Computed values

GaIn2BAs4 in #25 | r2SCAN meta-GGA | average volume per atom: 22.9 A^3/atom
YScPdAu in Amm2 | r2SCAN meta-GGA | average volume per atom: 21.3 A^3/atom
wurtzite cadmium(II) oxide, +4.5% biaxial strain in the (10-10) plane | vdW-DF3-opt2 | average volume per atom: 16.9 A^3/atom; vs measured: unstrained CdO (Fm-3m): volume 12.94 Å³/atom (diffraction)
Mg4Hg2SeTe5 in #156, -0.8% uniaxial strain along [11-20] | r2SCAN meta-GGA | average volume per atom: 33.2 A^3/atom
scandium(III) selenide (Sc2Se3) in #71, +0.5% uniaxial strain along [010] | LAK | average volume per atom: 25.5 A^3/atom
Ti3Zr12AuPb16O48 in #1 | r2SCAN meta-GGA | average volume per atom: 14.2 A^3/atom
V5Se4S4 in C2/m | r2SCAN meta-GGA | average volume per atom: 18.7 A^3/atom
CoMnLaGe2 in #119 | r2SCAN meta-GGA (remark: doubtful) | average volume per atom: 18.5 A^3/atom
CdSrNBr in #166 | PET-MAD-S 1.6+D3(BJ) (machine-learned potential) | average volume per atom: 20.7 A^3/atom
YAg2ScO4 in P-3m1 | r2SCAN meta-GGA | average volume per atom: 15.2 A^3/atom
Li8As2Po in #71 | r2SCAN meta-GGA | average volume per atom: 17.1 A^3/atom
Zn3Tl4F10 in #139 | r2SCAN meta-GGA | average volume per atom: 15.2 A^3/atom